First-principles data

At the r2SCAN level, orthorhombic TaGaSi in Fdd2 shows a calculated band-gap energy of 0.0 eV.

According to r2SCAN+rVV10, C4H14N2O6S2Zn in C2/c has a calculated band-gap energy of 5.1 eV.

At the PBE0 level, monoclinic zirconium chloride in P2/c shows a calculated band-gap energy of 5.9 eV.

In the lab, HfO2 (phase not stated) shows a band gap of 6.0 eV. At the HSE06 level, rutile hafnium(IV) oxide shows a calculated band-gap energy of 5.7 eV.

According to r2SCAN, rhombohedral In3SnO6 in R-3 has a calculated band-gap energy of 0.0 eV.

According to MS1, rhombohedral Ba2PtCu in R3m ((0001) in-plane biaxial strain of -2.25%) has a calculated band-gap energy of 0.0 eV.

In the lab, TeO3 (VF3-type rhombohedral (phase I, beta-TeO3), R-3c) shows a band gap of 3.25 eV (powder). According to r2SCAN+rVV10, rhombohedral tellurium(VI) oxide in R-3 has a calculated band-gap energy of 3.0 eV.

Experiment gives U3O8 (Amm2) a band gap of 1.89 eV (film, UV-vis spectroscopy). According to r2SCAN+U, orthorhombic uranous-uranic oxide in Cmmm has a calculated band-gap energy of 1.3 eV.

At the sX-LDA level, rhombohedral LaAlPAs in R3m (cell parameters taken from TlAlPAs) shows a calculated band-gap energy of 1.2 eV.

According to HSE06, monoclinic Mn3In2Br8 in C2/m has a calculated band-gap energy of 3.7 eV.

According to HISS+SOC, cubic La4NiPt3Bi4 in P-43m (remark: doubtful: the gap is so narrow that the bands may be crossed or inverted) has a calculated band-gap energy of 0.1 eV.

According to r2SCAN+SOC, Fr2AsCl5 in I4mm (+0.75% biaxial strain in the (001) plane) has a calculated band-gap energy of 3.5 eV.

Measurements on Cu2Sn0.5Si0.5S3 (alloy, Cc) find a band gap of 1.4 eV. At the HSE06 level, Cu4SnSiS6 in Cm shows a calculated band-gap energy of 1.5 eV.

Experimentally, MnGe (P213) has a band gap of 0 eV (a metal, no gap). According to HISS, MnGe in P213 has a calculated band-gap energy of 0.0 eV.

According to HSE06, K3YF6 in P21/c has a calculated band-gap energy of 8.8 eV.

At the r2SCAN+rVV10 level, BiCdSe2I in C2/m shows a calculated band-gap energy of 1.7 eV.